| Compound | Space group | Case | Functional | Remark | Result | measured |
|---|---|---|---|---|---|---|
| film of Cr₅B₃ (112) on PbS (111) | - | - | r²SCAN+rVV10 | - | minimum distance across the interface d_min 1.85 angstrom | - |
| Ga₃AuBa | I4mm, No. 107 | - | r2SCAN meta-GGA | - | interband part of Im ε(ω) at a photon energy of 0.5 eV 50; interband part of Im ε(ω) at a photon energy of 0.75 eV 20; interband part of Im ε(ω) at a photon energy of 1 eV 21; interband part of Im ε(ω) at a photon energy of 1.25 eV 31; interband part of Im ε(ω) at a photon energy of 1.5 eV 37; interband part of Im ε(ω) at a photon energy of 2 eV 13 | - |
| Al₇Au₄Mg₃ | C2/m, No. 12 | - | r2SCAN meta-GGA | - | DOS(EF) 0.27 per eV per atom | - |
| Hf₂SnSiO₈ | C2/m, No. 12 | - | B3LYP | - | computed min. direct gap 3.897 eV | - |
| Li4Ba3As4 | Immm | - | r2SCAN meta-GGA | - | second-order elastic constant C11 84.8 GPa; second-order elastic constant C12 26.9 GPa; second-order elastic constant C13 29.4 GPa; second-order elastic constant C22 69.1 GPa; second-order elastic constant C23 9.6 GPa; second-order elastic constant C33 75.3 GPa | - |
| AgPtHf₄ | P4/mmm, No. 123 | - | r2SCAN meta-GGA | - | interband part of Im ε(ω) at a photon energy of 3 eV 18; interband part of Im ε(ω) at a photon energy of 5 eV 8.7 | - |
| MoSi2-type AlAu₂ | - | - | r2SCAN meta-GGA | - | second-order elastic constant C11 163 GPa; second-order elastic constant C12 139 GPa; second-order elastic constant C13 136 GPa; second-order elastic constant C33 213 GPa; second-order elastic constant C44 47.9 GPa; second-order elastic constant C66 32.5 GPa | - |
| TaZn₂N₃ | Cmc2₁, No. 36 | - | r2SCAN meta-GGA | - | electron effective mass mn* (density of states) 0.87 m_0; Nc at 300 K 2e+19 cm⁻³; energy offset of the second conduction band from the first 0.84 eV; effective mass of a hole (m*h) 1.8 m_0; hole DOS effective mass 2.9 m_0; Nv at 300 K 1.3e+20 cm⁻³ | - |
| Zr₅B₂Te | I4/mcm, No. 140 | - | r2SCAN meta-GGA | - | smallest boron–boron separation d_min 2.05 angstrom; minimum zirconium–boron bond distance d_min 2.52 angstrom; minimum zirconium–tellurium bond distance d_min 2.94 angstrom | - |
| Al₄Ni₃Co₃Ta₂ | I4/mmm, No. 139 | - | MACE-MPA-0 (machine-learned potential) | - | speed of sound (shear waves, polycrystal) 2.972 km s⁻¹; θD from elastic constants 424.9 K | - |
| Ca₂BaCs₃H₉ | P3̄m1, No. 164 | - | r2SCAN meta-GGA | - | enthalpy of formation -0.47 eV per atom | - |
| Al₀.₆₂₅Ga₀.₃₇₅As/In₀.₂₅Ga₀.₇₅P heterojunction on a (001) GaAs substrate | - | - | HSE06 + spin-orbit coupling | - | Ec(second layer) - Ec(first layer) -0.068 eV; Ev(first layer) - Ev(second layer) 0.032 eV; computed band gap of the first layer 1.955 eV; computed band gap of the second layer 1.919 eV | - |
| Cr₂CaSe₄ | P2/m, No. 10 | at 600 kelvin | r2SCAN meta-GGA | - | median phonon mean free path for heat conduction 11 nm; median vg of heat-carrying phonons 2.2 km s⁻¹; median relaxation time τ of the heat carriers 5.2 ps | - |
| CsK2Sb | Fm-3m | - | PET-OMat-S+D3(BJ) (machine-learned potential) | - | volume per atom 39.3 Å3/atom | - |
| Ag2O3 | Fdd2 | -2% biaxial strain in the (100) plane | GGA-PBEsol | - | volume per atom 12.0 Å3/atom | unstrained Ag2O3 (Fdd2): volume 12.36 Å³/atom (diffraction) |
| C₁₀H₁₆O₄ | P1̄, No. 2 | - | r²SCAN+rVV10 | - | K/μ 2.00; compressional wave velocity 4.17 km s⁻¹; transverse sound velocity 2.28 km s⁻¹; vm 2.54 km s⁻¹; TD 389 K; κL,min 1.3 W/mK | - |
| RbZnSO₄Cl | P2₁/c, No. 14 | - | r2SCAN meta-GGA | - | net magnetization 0.00 Bohr magnetons per atom | - |
| full-Heusler SnHfNi₂ | Fm3̄m, No. 225 | - | r2SCAN meta-GGA | - | volume-normalized absorption cross section of a small nanosphere in water (400–700 nm) 11 μm²/μm³; volume-normalized absorption cross section of a small nanosphere in water (700–1350 nm) 6.5 μm²/μm³ | - |
| Sn₂InNi₉ | P4/mmm, No. 123 | neutral In vacancy (V_In), 48-atom simulation cell | GGA-PBEsol | - | density of states within about 0.4 eV of the Fermi energy 1.095 states/eV per atom; spin polarisation of the electronic states near the Fermi level -19.88 %; total spin magnetic moment of the cell 5.611 μB; maximum local spin moment 0.368 μB | - |
| AuCsI₄ | C2/c, No. 15 | - | r²SCAN+rVV10 | - | EFG Vzz (Cs) 2.23 ×10²¹ V/m²; electric field gradient asymmetry η at the cesium nucleus 0.40; abs(CQ) for Cs 0.185 MHz; frequency of the uppermost Cs NQR line 0.039 MHz | - |
| cuprostibite (dicopper antimonide) | - | - | r2SCAN meta-GGA | - | enthalpy of formation 0.03 eV per atom | formation enthalpy -2.75 kcal/mol |
| Sr2LaNbO6 | P21/c | holes | r²SCAN + spin-orbit coupling | The holes are so heavy that they may hop rather than move in bands, which the calculation assumes | Seebeck coefficient α for a doping density of 1e+18/cm³ at 600 K 825 μV/K; Seebeck coefficient α for a doping density of 1e+19/cm³ at 600 K 627 μV/K; Seebeck coefficient α for a doping density of 1e+20/cm³ at 600 K 428 μV/K; Seebeck coefficient α for a doping density of 1e+21/cm³ at 600 K 228 μV/K | - |
| Sc2CF2 | P-3m1 | Fe on Sc's site | r²SCAN+rVV10 with HSE06 band edges | further charges may be stable | 0–0 transition energy for hole capture starting from charge state -1 1.12 eV; dFC (hole capture, initial charge state -1) 0.54 eV; mean phonon energy of the q → q + 1 hole-capture transition with q = -1 63 meV; lower-bound estimate of the Huang–Rhys parameter S for hole trapping in charge state -1 8.6; classical barrier for nonradiative hole capture in charge state -1 0.15 eV; luminescence peak if a centre of charge -1 captures a hole radiatively 0.57 eV | - |
| film of Zr₅Te₄ (100) on PbSe (110) | - | - | r²SCAN+rVV10 | - | minimum distance across the interface d_min 2.70 angstrom | - |
| MnCu₂BaCl₈ | C2/m, No. 12 | - | r²SCAN+U+rVV10 shifted to the HSE06 gap | - | computed absorption edge offset above Eg 0.13 eV; threshold energy for direct absorption of 10 per micrometer 1.93 eV; optical absorption coefficient for vertical transitions at a wavelength of 589 nm 32 per μm; photovoltaic efficiency limit of a 0.5 μm film from direct optical transitions 27.2 % | - |
| AlCu₆Mg₅ | Immm, No. 71 | - | r2SCAN meta-GGA | - | avg. Bader vol. (Mg) 5.8 Å³; avg. Bader vol. (Cu) 23.1 Å³; avg. Bader vol. (Al) 9.7 Å³ | - |
| NiDyP | P6₃/mmc, No. 194 | - | r2SCAN meta-GGA | - | real permittivity ε′ at 633 nm -1.5; absorptive part ε2 of the complex permittivity for 633 nm light 13 | - |
| C₂₂H₁₂N₆NiS₄ | P1̄, No. 2 | - | r²SCAN+rVV10 | - | B0 15 GPa | - |
| ScCuPbSe₂S | Cmcm, No. 63 | - | r2SCAN meta-GGA | - | average electron effective mass 0.84 m_0 | - |
| Sn₂Cu₅Ag | Pmm2, No. 25 | - | HSE12s | - | density of states within about 0.2 eV of the Fermi energy 0.201 states/eV per atom | - |
| Al3PAs2 | Imm2 | -1.5% biaxial strain in the (001) plane | GGA-PBEsol | - | E_strained − E_unstrained 3.679 meV per atom; half-trace of the in-plane stress tensor (compression negative) -1.784 GPa | - |
| Sc6TeO12 | R-3 | Te vacancy | HSE06 hybrid DFT | further charges may be stable | trap level Et − Ev (0/2−) 2.30 eV; trap depth Ec − Et (0/2−) 3.10 eV; trap level Et − Ev (2−/6−) 2.92 eV; trap depth Ec − Et (2−/6−) 2.48 eV | - |